{"formula": "cubic GaP", "xc": "PBE", "mean electron mass [electron masses]": 0.31, "lab value": "electron mass = 0.35 m_e (zincblende)"}
{"formula": "TaWMo", "sg": "P3m1", "xc": "PBEsol", "energy of formation [eV per atom]": -0.10}
{"formula": "Sc3OsPt2Sn3", "sg": "P-62m", "xc": "r²SCAN", "energy of formation [eV per atom]": -0.89}
{"formula": "ScMg7", "sg": "Im-3m", "xc": "r²SCAN", "lowest optical vibration at Γ [cm⁻¹]": -12, "highest vibration at Γ, without the longitudinal shift [cm⁻¹]": 264}
{"formula": "Cd2Zn3S4Se", "sg": "R3m", "case": "(11-20) surface, 7.9 Å film", "xc": "HSE06", "surface electron affinity [eV]": 3.60}
{"formula": "B2 MgAu", "sg": "Pm-3m", "xc": "PBEsol", "lattice constant a [Å]": 3.259, "density [g/cm³]": 10.62, "mean distance to the nearest neighbour [Å]": 2.822, "lab value": "a = 3.266 Å (CsCl type (B2))"}
{"formula": "BeF2", "sg": "I-42d", "xc": "HSE06", "computed least direct gap [eV]": 10.75}
{"formula": "2H-CuAlO2", "sg": "P63/mmc", "xc": "PBE", "static permittivity": 9.6, "lab value": "CuAlO2 (R-3m): static permittivity = 9.3 (single crystal, in the basal plane, infrared reflectance and fringe fit)"}